Computed values

* In2Bi in P63/mmc, hexagonal: r²SCAN+rVV10 (remark: metallic, and in good metals electrons carry most of the heat) bulk-to-shear modulus ratio 4.11, longitudinal sound velocity 2.63 km s⁻¹, sound velocity v_T (shear mode) 1.13 km s⁻¹, mean sound velocity v_m 1.27 km s⁻¹, T_D 124 K, minimum lattice thermal conductivity κ_min 0.29 W/m-K [experiment: Debye temperature 92 K (single crystal, calorimetric, normal-state specific heat in 0.5 T)]
* monoclinic vaterite (calcium carbonate) in C2/c, monoclinic: r²SCAN bulk-to-shear modulus ratio 2.81, longitudinal sound velocity 6.31 km s⁻¹, sound velocity v_T (shear mode) 3.10 km s⁻¹, mean sound velocity v_m 3.48 km s⁻¹, T_D 446 K, minimum lattice thermal conductivity κ_min 1.3 W/m-K [experiment: CaCO3 (R-3c): transverse speed of sound 3.42 km/s (298 K); CaCO3 (calcite, R-3c): longitudinal speed of sound 6.64 km/s, Debye temperature 498.6 K (single crystal, 298 K, from elastic constants, Hill average from single-crystal elastic constants, ultrasonic pulse)]
* CsZn4(BO3)(PO4)2 in P21/m, monoclinic: r²SCAN bulk-to-shear modulus ratio 2.96, longitudinal sound velocity 4.32 km s⁻¹, sound velocity v_T (shear mode) 2.09 km s⁻¹, mean sound velocity v_m 2.34 km s⁻¹, T_D 285 K, minimum lattice thermal conductivity κ_min 0.79 W/m-K
* magnesium metagermanate in P21/m, monoclinic: r²SCAN+rVV10 bulk-to-shear modulus ratio 2.19, longitudinal sound velocity 5.27 km s⁻¹, sound velocity v_T (shear mode) 2.81 km s⁻¹, mean sound velocity v_m 3.14 km s⁻¹, T_D 409 K, minimum lattice thermal conductivity κ_min 1.2 W/m-K [experiment: MgGeO3 (ilmenite structure, R-3): longitudinal speed of sound 7.97 km/s (polycrystal), transverse speed of sound 4.21 km/s (polycrystal)]
* C7H11NO4S in P-1, triclinic: r²SCAN+rVV10 bulk-to-shear modulus ratio 2.15, longitudinal sound velocity 3.91 km s⁻¹, sound velocity v_T (shear mode) 2.09 km s⁻¹, mean sound velocity v_m 2.34 km s⁻¹, T_D 337 K, minimum lattice thermal conductivity κ_min 1.1 W/m-K
* Pt5AlSi in P4/mmm: r²SCAN (remark: metallic, and in good metals electrons carry most of the heat) bulk-to-shear modulus ratio 2.56, longitudinal sound velocity 4.72 km s⁻¹, sound velocity v_T (shear mode) 2.39 km s⁻¹, mean sound velocity v_m 2.68 km s⁻¹, T_D 323 K, minimum lattice thermal conductivity κ_min 0.87 W/m-K
* FeCoB2 in Amm2, orthorhombic: r²SCAN (remark: metallic, and in good metals electrons carry most of the heat) bulk-to-shear modulus ratio 1.73, longitudinal sound velocity 8.34 km s⁻¹, sound velocity v_T (shear mode) 4.76 km s⁻¹, mean sound velocity v_m 5.29 km s⁻¹, T_D 795 K, minimum lattice thermal conductivity κ_min 2.5 W/m-K
* Y3Hf3Rh9Si2 in P-62m, hexagonal: r²SCAN (remark: metallic, and in good metals electrons carry most of the heat) bulk-to-shear modulus ratio 2.26, longitudinal sound velocity 5.17 km s⁻¹, sound velocity v_T (shear mode) 2.73 km s⁻¹, mean sound velocity v_m 3.05 km s⁻¹, T_D 352 K, minimum lattice thermal conductivity κ_min 0.89 W/m-K